DFT results

crystal, symmetry, system, method, remark, result, observed
Nb2Tb3B10, "P6/mmm, No. 191", without spin polarization, DFT (PBE), -, shear modulus 196 GPa; Young's modulus 448 GPa, -
kotoite-type Mg3B2O6, -, -, DFT (r2SCAN), -, calculated band gap 6.19 eV, -
NbAcBa2O6, "P2_1/c, No. 14", -, hybrid DFT (HSE06), -, calculated band gap 4.64 eV, -
PbCdIrBa5, "Fmmm, No. 69", -, DFT (r2SCAN), -, magnetic moment 0.00 μB per atom, -
RuNiLaBaO6, "R3, No. 146", -, r²SCAN+U, -, volume 12.6 Å³ per atom, -
RuNaTeO6, "P2/c, No. 13", -, r²SCAN+rVV10, -, density 5.03 g/cm³; energy above competing phases 7 meV/atom; cohesive energy 4.34 eV/atom, -
Hf2ZrCN2, P-3m1, -, DFT (PBEsol), -, volume 11.8 Å³ per atom, -
cristobalite-like BPO4, -, -, PBE+D3(BJ), -, volume 10.5 Å³ per atom, volume 10.38 Å³/atom (diffraction)
NiSi2, Fm-3m, at 5 GPa, DFT (r2SCAN), -, "density of states within about 0.2 eV of the Fermi level 0.265 states/eV per atom; mean Fermi velocity 6.502 10⁵ m/s; Drude plasma energy (mean over directions) 5.281 eV; resistivity times mean free path, ρλ (mean over directions) 14.07 10⁻¹⁶ Ω m²", NiSi2 (Fm-3m) at ambient pressure: plasma energy 4.6 eV (Drude fit to optical constants)
Ti2Sc3GeSi4, "Cmcm, No. 63", -, DFT (PBE), -, density 4.05 g/cm³; energy above competing phases 28 meV/atom; cohesive energy 5.27 eV/atom; states at Fermi level 0.50 per eV per atom, -
Hg2O, P21/c, -, r²SCAN+rVV10, -, bulk modulus 39 GPa, -
Tl2SeCl4, "P4/mmm, No. 123", -, a fit to the RPA's screening (on r²SCAN's bands), -, inverse range of the screening 1.18 Å⁻¹, -
Co2LaB2, "I4/mmm, No. 139", uniaxial strain ∥ [001]: +3%, DFT (PBEsol), -, lowest optical phonon at the zone centre (negative if imaginary) 118.9 cm⁻¹; resistivity from phonons at 300 K (in the basal plane) 25.20 μΩ cm; resistivity from phonons at 300 K (along c) 17.37 μΩ cm; electron-phonon coupling constant λ 0.331; electrons' mean free path at 300 K 6.978 nm, "unstrained Co2LaB2 (I4/mmm): resistivity 70 μΩ cm (polycrystal, 300 K, DC four-probe)"
BaGe(BO3)2, R-3, -, DFT (r2SCAN), -, density 4.63 g/cm³; energy above competing phases 30 meV/atom; cohesive energy 6.11 eV/atom, -
fluorite CeO2, -, -, DFT (PBEsol), without LO-TO splitting, highest zone-center phonon 435 cm⁻¹, "highest zone-centre phonon 462 cm⁻¹ (cubic fluorite, powder, Raman spectroscopy)"
Ruddlesden-Popper Sr2TiO4, I4/mmm, -, DFT (PBE), -, calculated band gap 1.99 eV, "band gap 3.5 eV (powder, UV-Vis against BaSO4)"
CdO, Fm-3m, -0.75% biaxial strain in the (111) plane, DFT (PBEsol), -, volume 12.8 Å³ per atom, unstrained CdO (Fm-3m): volume 12.95 Å³/atom (diffraction)
CrInFr4Cl8, "Cmmm, No. 65", -, r²SCAN+U, -, largest atomic moment 2.92 μB; magnetisation 0.00 T; lead of parallel spins over the best other order -18 meV per magnetic atom, -
GaBN2, "P-62m, No. 189", 0.5 GPa, vdW-DF, -, hole mass (harmonic mean over directions) 1.190 m_e, -
BiPtK, "P2_13, No. 198", -, DFT (r2SCAN), -, formation energy -0.37 eV per atom, -
LiZnSb, F-43m, -, DFT (r2SCAN), without LO-TO splitting, highest zone-center phonon 291 cm⁻¹, -
HfSiC2, "P3m1, No. 156", -, LDA (VWN), -, hole mass (harmonic mean over directions) 0.864 m_e, -
HfCdO3, "Cm, No. 8", -, SCAN, -, calculated band gap 2.62 eV, -
rock-salt TiN, -, "uniaxial [110] strain of -3.6%, laterally clamped", DFT (PBE), -, lowest optical phonon at the zone centre (negative if imaginary) 508.6 cm⁻¹, -
Re3Au2Se6, "C2/c, No. 15", -, hybrid DFT (HSE06), -, calculated least direct gap 1.19 eV, -
Bi4Li2Na2K, "P4/mmm, No. 123", -, r²SCAN+rVV10, -, volume 26.6 Å³ per atom, -
NaBeF3, Cc, -, r²SCAN+rVV10, -, volume 11.9 Å³ per atom, -
Li5Fe4As4, P4mm, -, DFT (r2SCAN), -, density 4.60 g/cm³; cohesive energy 3.33 eV/atom, -
BeS2, "I-42d, No. 122", -, DFT (r2SCAN), -, volume 17.2 Å³ per atom, -
AlB2-type YB2, P6/mmm, at 3 GPa, DFT (PBEsol), -, "density of states within about 0.2 eV of the Fermi level 0.330 states/eV per atom; mean Fermi velocity 5.985 10⁵ m/s; Drude plasma energy (mean over directions) 5.316 eV; Drude plasma energy (in the basal plane) 5.543 eV; Drude plasma energy (along c) 4.829 eV; resistivity times mean free path, ρλ (mean over directions) 11.08 10⁻¹⁶ Ω m²", -
BiSbSe3, R3m, "sheet, 2 layers", r²SCAN+D3(BJ), -, cleavage energy 0.32 J/m², -
BiSbS2F2, "P2_1, No. 4", -, r²SCAN+D4, -, magnetic moment 0.00 μB per atom, -